r2SCAN predicts that rhombohedral Au5Sn (R32) (at 20 GPa) has a volumetric change of -10.48 %.
r2SCAN + SOC gives rhombohedral Fr2TlVF6 (R-3m) a spin contribution to the magnetization of 0.12 T.
r2SCAN gives EuAgSeF (P4/nmm) an electronic DOS in a window of about ±0.2 eV centered on the Fermi energy of 2.292 states/eV per atom, a spin polarization near the Fermi level of 99.28 % and a maximum local spin moment of 6.801 Bohr magnetons.
r2SCAN+rVV10 gives monoclinic C14H14ClN3O2 (P2_1) a number of 2p electrons per nitrogen atom in filled states of 3.1, an occupied N 2p band center relative to the valence band maximum of -4.56 eV, a number of 3p electrons per chlorine atom in filled states of 5.1 and an occupied Cl 3p band center relative to the valence band maximum of -3.02 eV.
r2SCAN+rVV10 predicts that orthorhombic Cs2MnZrSe4 (Fddd) has an energy above the convex hull of 62 meV/atom, a cohesive energy per atom of 4.14 eV atom⁻¹ and a ρ_calc of 4.21 g/cm^3.
r2SCAN+rVV10 with HSE06 band edges gives a film of MgGeN2 (010) (Pna2_1) on InGaP2 (112) (P-4m2) [zincblende (110)] a valence band offset ΔEv (positive if lower in InGaP2) of -1.73 eV and a conduction band offset ΔEc (positive if lower in InGaP2) of 0.65 eV.
PBEsol gives Co8Pt (I4/mmm) (+1% uniaxial strain along [110]) an average lateral strain of -0.362 %.
r2SCAN predicts that tetragonal Ti2CoIr2PdAl2 (P-4m2) has a ⟨V_Bader⟩(Ti) of 8.9 Å^3, a ⟨V_Bader⟩(Co) of 14.4 Å^3, a ⟨V_Bader⟩(Ir) of 25.2 Å^3, a ⟨V_Bader⟩(Pd) of 18.2 Å^3 and a ⟨V_Bader⟩(Al) of 5.8 Å^3.
r2SCAN+rVV10 shifted to the HSE06 gap predicts that monoclinic C15H18ClF2NO (C2) has a static refractive index n(0) of 1.69, a high-frequency dielectric constant of 2.86, a refractive index at a wavelength of 589 nm of 1.72, a birefringence Δn at long wavelengths of 0.091, an optical anisotropy Δn (589 nm) of 0.102 and a reciprocal dispersive power of 37.
r2SCAN predicts that tetragonal TiFeCo2 (P4/mmm) has an average partial charge on titanium by Bader partitioning of 1.32 e, an average partial charge on iron by Bader partitioning of 0.17 e and an average partial charge on cobalt by Bader partitioning of -0.74 e.
r2SCAN gives CaIrGa3 (I4mm) an unscreened Drude plasma energy of 5.66 eV, a minimum unscreened plasma energy over polarizations of 5.14 eV, a lowest bulk plasmon energy of 14.20 eV, a LSPR quality factor −ε′/ε″ (λ = 633 nm) of 0.87, a solar absorptance at zero transmittance of 32 % and a luminous transmittance of a 10 nm thick film of 29 %.
r2SCAN gives K2PrZr(PO4)3 (P213) a ⟨V_Bader⟩(K) of 21.6 Å^3, a ⟨V_Bader⟩(Pr) of 18.1 Å^3, a ⟨V_Bader⟩(Zr) of 10.1 Å^3, a ⟨V_Bader⟩(P) of 2.8 Å^3 and a ⟨V_Bader⟩(O) of 17.6 Å^3.
MACE-MPA-0 (machine-learned potential) predicts that rhombohedral HgPb3S3Se (R3m) has a volume of 26.3 Å³ per atom.
r2SCAN+U gives orthorhombic Sr4CoSbO8 (Cmmm) (at 300 K) a frequency at which the normalised accumulated lattice thermal conductivity for 100 nm crystallites reaches 50% of 122 cm-1 and a frequency at which the normalised accumulated lattice thermal conductivity for 100 nm crystallites reaches 90% of 362 cm-1.
r2SCAN gives orthorhombic Y3Ga4 (Cmcm) a CIELAB lightness L* of 73, an a* of 1, a yellowness (b*) of 0.00 and a CIELAB chroma C* of 1.
r2SCAN predicts that the (10-10) surface of hexagonal HfWC2 (P6_3/mmc) has a workfunction of 3.93 eV.
r2SCAN+rVV10 predicts that orthorhombic HgGa4As4Se (Imm2) has an E_form of -0.40 eV atom⁻¹.
r2SCAN gives BiCu7O12 (Im-3) an average partial charge on bismuth by Bader partitioning of 2.03 e, an average partial charge on copper by Bader partitioning of 1.40 e and an average partial charge on oxygen by Bader partitioning of -0.99 e.
r2SCAN gives HfPtAl2 (Cmcm) an interband ε2 at 3 eV of 13 and an interband ε2 at 5 eV of 10.
r2SCAN gives TlLu2F7 (Cmmm) an effective mass of electrons of 1.00 m_0.
r2SCAN predicts that orthorhombic CaHf(PO4)2 (Pnma) has a cohesive energy with SOC of 6.22 eV atom⁻¹.
LDA predicts that orthorhombic MnFeGa (Pnma) (remark: doubtful: it includes the strain energy of another functional's geometry) has an E_form of 0.00 eV atom⁻¹.
r2SCAN gives hexagonal TiMnB (P-62m) an E_form of -0.58 eV atom⁻¹.
r2SCAN+rVV10 predicts that ZrTe6Cl6 (Pbcm) has an E_form of -1.00 eV atom⁻¹.
r2SCAN+rVV10 gives Ba2ZnO3 (001) (C2/c) covered by BaTe2 (101) (I4/mcm) an interfacial work of separation of 0.81 J/m2, a shortest nearest-neighbor distance across the interface of 2.13 angstrom and a dipole potential step across the interface of 1.46 eV.
In the lab, undoped Li2HfTeO6 (R3) shows a band gap of 3.98 eV (powder). HSE06 predicts that P_{O} (4-fold site) in rhombohedral Li2HfTeO6 (R3) (1 in 24) has a computed largest eigenvalue gap in the neighborhood of the Fermi level of 2.254 eV, a computed energy gap between occupied and unoccupied states of 2.254 eV, a cell spin magnetic moment of 1 Bohr magnetons and a maximum local spin moment of 0.451 Bohr magnetons.
r2SCAN+rVV10 predicts that FrCeAuTe3 (Cmcm) has a ⟨V_Bader⟩(Fr) of 42.5 Å^3, a ⟨V_Bader⟩(Ce) of 20.8 Å^3, a ⟨V_Bader⟩(Au) of 26.7 Å^3 and a ⟨V_Bader⟩(Te) of 42.4 Å^3.
r2SCAN+rVV10 with HSE06 band edges predicts that V_{C} in triclinic C19H13BrO3S (P-1) (site 2i at 0.1 0.12 0.43) has an unpaired-electron count n_unp at a net charge of 0 of 0.00 and an unpaired-electron count n_unp at a net charge of -1 of 1.
r2SCAN predicts that Ga substituting for In in Au6In (P4/mmm) (1 in 4) (remark: doubtful) has an electronic DOS in a window of about ±0.4 eV centered on the Fermi energy of 0.305 states/eV per atom.
SevenNet-0 (machine-learned potential) predicts that rhombohedral In5As4Sb (R3m) has a volume of 31.0 Å³ per atom.
r2SCAN+rVV10 predicts that Ni2Ir4GaAl (P4/mmm) (remark: doubtful; without LO-TO splitting) has a maximum zone-center phonon frequency (no LO-TO splitting) of 351 cm-1.
r2SCAN gives Sc3TlB (Pm-3m) an ωp of 2.9 eV, an RMS Fermi speed of 0.29 ×10⁶ m/s, an Allen–Dynes logarithmically averaged phonon energy of 19 meV, a λ-weighted rms phonon frequency √⟨ω²⟩ of 31 meV, an Eliashberg function moment 2∫ω α²F(ω) dω of 560 meV² and a median phonon energy weighted by α²F(ω)/ω of 19 meV.